First-principles data

C1 Si2 Sn1 (space group Fmm2), +2% uniaxial strain along [001] by LAK => calculated direct band gap 0.271 eV
Eu1 F4 Ga1 H1 (space group P4/nmm) by r²SCAN+rVV10 => mean atomic volume 14.6 Å^3/atom
Ba1 Fe1 K1 O3 (space group Cmce) by r²SCAN+U => ρ 4.33 g/cm³, energy relative to competing phases -51 meV per atom
Hf4 N5 (space group I4/m) by r²SCAN => minimum plasma energy over polarizations 3.58 eV, solar absorption efficiency of a flat surface 62 %, plasmonic quality factor −ε_1/ε_2 at 633 nm 0.00, optical reflectance for 633 nm light 14 %, visible light transmittance of a film 10 nm thick 78 %
Ag1 F6 Pb1 (space group P-1) by HSE => calculated direct band gap 2.77 eV, ρ 5.14 g/cm³, energy relative to competing phases -28 meV per atom
Ba2 I2 Pt1 (space group R-3m) by r²SCAN+rVV10 => ρ 5.72 g/cm³, energy relative to competing phases 179 meV per atom, atomisation energy per atom 4.12 eV/atom
B1 Cs3 P2 (space group P21/c), no spin by r²SCAN+rVV10 => formation energy per atom -0.57 eV/atom
Ba1 Na2 Pb1 S4 (space group I-42m) by r²SCAN+rVV10 => mean atomic volume 26.7 Å^3/atom
As4 Ba1 Cu4 Ra1 (space group Cmmm) by r²SCAN => minimum plasma energy over polarizations 3.32 eV, solar absorption efficiency of a flat surface 49 %, plasmonic quality factor −ε_1/ε_2 at 555 nm 0.00, optical reflectance for 555 nm light 27 %, variation of reflectance R with polarisation at 555 nm 35 points
F4 H3 N1 O2 (space group R3) by rev-vdW-DF2 => mean atomic volume 13.1 Å^3/atom
titanium disulphide, atomically thin sheet by PBE+D3(BJ) => unit-cell parameter a 3.366 Å, mean distance to the closest neighbouring atom 2.415 Å, vertical distance between the top and bottom atoms 2.868 Å
Cr2 O6 Ta1 (space group P21) by r²SCAN+U+rVV10 => ρ 6.81 g/cm³, energy relative to competing phases 5 meV per atom
zinc-blende magnesium monosulfide by r²SCAN => formation energy per atom -1.65 eV/atom; vs observed: MgS (Fm-3m): formation enthalpy -346 kJ/mol, or -1.793 eV/atom (298.15 K)
Cs4 O7 P2 (space group Amm2) by r²SCAN => mean atomic volume 22.2 Å^3/atom
LiVMoO6 (space group Cm) by r²SCAN => ρ 3.96 g/cm³, energy relative to competing phases 11 meV per atom, atomisation energy per atom 5.53 eV/atom
delafossite CuInO2 (space group R-3m), at 3 GPa by GGA-PBEsol (remark: without LO-TO splitting) => highest optical phonon frequency at Γ 674 1/cm; vs observed: CuInO2 (3-layer polytype, R-3m) at ambient pressure: highest zone-centre phonon 678 cm⁻¹ (powder, Raman)